In experiments on Li2PbGeS4 (I-42m), the band gap is 2.41 eV. Li<sub>2</sub>PbGeS<sub>4</sub> (space group #121) was studied in HSE06, where its calculated band gap equals 3.05 eV. Within B3PW91, CdAlAsSe (space group R3m) (-2% biaxial strain in the (0001) plane) is found to have a calculated band gap of 2.26 eV. Within HSE06, Hg<sub>3</sub>Se<sub>2</sub>S (space group #9) is found to have a calculated band gap of 0.00 eV. MgPSe<sub>2</sub>S (space group #12) was studied in r²SCAN+rVV10, where its calculated band gap equals 2.53 eV. Within r²SCAN, 6H-perovskite NaBa<sub>3</sub>Ru<sub>2</sub>O<sub>9</sub> is found to have a calculated band gap of 0.00 eV. CaPb3Br8 (space group R-3m) was studied in r²SCAN+rVV10, where its calculated band gap equals 2.95 eV. Experimentally, Sb5O7I (P21/c) has an optical gap of 3.3 eV (2MC, single crystal, 298 K, optical absorption edge). α-Sb<sub>5</sub>O<sub>7</sub>I was studied in HSE06, corrected for spin-orbit coupling, where its calculated band gap equals 3.45 eV. As measured, PbSnO3 (Fd-3m) has a band gap of 2.8 eV (powder, UV-vis diffuse reflectance). PbSnO3 (space group R-3) was studied in HSE06+D3, where its calculated band gap equals 2.02 eV. BaNi<sub>5</sub>As<sub>2</sub> (space group #71) was studied in r²SCAN, where its calculated band gap equals 0.00 eV. K<sub>2</sub>Cd<sub>2</sub>TeO<sub>6</sub> (space group #12) was studied in HSE06, where its calculated band gap equals 3.36 eV. Au<sub>4</sub>CuAl (space group #65) was studied in LDA, where its calculated band gap equals 0.00 eV. Zr<sub>3</sub>Si<sub>3</sub>N<sub>8</sub> (space group #166) was studied in PBE0, where its calculated band gap equals 2.84 eV. Al<sub>3</sub>VO<sub>6</sub> (space group #3) was studied in HSE06, where its calculated band gap equals 2.83 eV. In experiments on unstrained V3Sn (A15, Pm-3n), the band gap is 0 eV (a metal, no gap). A15 V<sub>3</sub>Sn (space group #223) (ε<sub>biax</sub> = -1.5% in the (111) plane, all other strains zero) was studied in WC, where its calculated band gap equals 0.00 eV. Within HSE06, La<sub>4</sub>N<sub>2</sub>Se<sub>3</sub> (space group #12) is found to have a calculated band gap of 1.92 eV. Within vdW-DF-C09, Zn<sub>4</sub>SSe<sub>2</sub>Te (space group #160) is found to have a calculated band gap of 0.50 eV. Within HSE06, SrRh<sub>3</sub>Zn<sub>2</sub> (space group #191) is found to have a calculated band gap of 0.00 eV. Experiment gives SrBi2O6 (P-31m) an optical gap of 2.0 eV (diffuse reflectance). Within QSGW, SrBi<sub>2</sub>O<sub>6</sub> (space group #162) (geometry optimized with r2SCAN) is found to have a calculated band gap of 4.31 eV. Within r²SCAN, YMgCo<sub>2</sub>Ge<sub>2</sub> (space group #164) is found to have a calculated band gap of 0.00 eV. Within r²SCAN+rVV10, PHSeS (space group P1) is found to have a calculated band gap of 0.00 eV. Within r²SCAN+rVV10, Ti<sub>7</sub>Bi (space group #139) is found to have a calculated band gap of 0.00 eV. Mn<sub>3</sub>Fe<sub>3</sub>Pt<sub>2</sub>Ni<sub>2</sub> (space group #99) (6 GPa) was studied in optB88-vdW, where its calculated band gap equals 0.00 eV. Ca<sub>2</sub>SnGeTe<sub>4</sub> (space group #6) was studied in G0W0 with spin-orbit coupling, where its calculated band gap equals 0.97 eV.